Simulation summary

Calculations on N3S4Cl in P21/m with DFT-HSE06 yield a calculated minimum direct band gap of 2.44 eV.

Calculations on YAgTe2 in Pnma, No. 62 with DFT-HSE06 yield a calculated minimum direct band gap of 1.88 eV.

Calculations on Li2CdGeSe4 in Pmn21, No. 31 with DFT-HSE06 yield a calculated minimum direct band gap of 2.48 eV. In the lab, Li2CdGeSe4 (Pna21) shows a band gap of 2.5 eV (powder, diffuse reflectance).

Calculations on K2NiF4-type K2MgF4 with DFT-HSE06 yield a calculated minimum direct band gap of 9.11 eV.

Calculations on CrRuP in Pnma with DFT-r2SCAN yield a calculated minimum direct band gap of 0.27 eV.

With DFT-HSE06, we obtain for Tl2Hg3Se3S in C2 a calculated minimum direct band gap of 2.07 eV.

With DFT-HSE06, we obtain for Pb2SnBr6 in R-3m a calculated minimum direct band gap of 3.07 eV.

With DFT-HSE06, we obtain for BeTe in F-43m a calculated minimum direct band gap of 4.47 eV. When it is measured, the smallest direct gap is 4.1 eV (zinc blende, 300 K, optical reflection).